GGA-PBEsol gives monoclinic magnesium silicon phosphide (MgSiP₂) in Cm a calculated lowest direct band-gap energy E_dir of 0.217 eV. Experiment gives MgSiP2 (I-42d) a band gap of 2.2 eV.
r²SCAN predicts that monoclinic In₅Sn₄Bi₂ in C2/m has a number of electrons in occupied 5p states per Sn atom of 2.3, a DOS-weighted average of E − EF over occupied Sn 5p states of -3.09 eV, a number of electrons in occupied 6s states per Bi atom of 1.8, a DOS-weighted average of E − EF over occupied Bi 6s states of -10.79 eV, a number of electrons in occupied 6p states per Bi atom of 3.1 and a DOS-weighted average of E − EF over occupied Bi 6p states of -2.56 eV.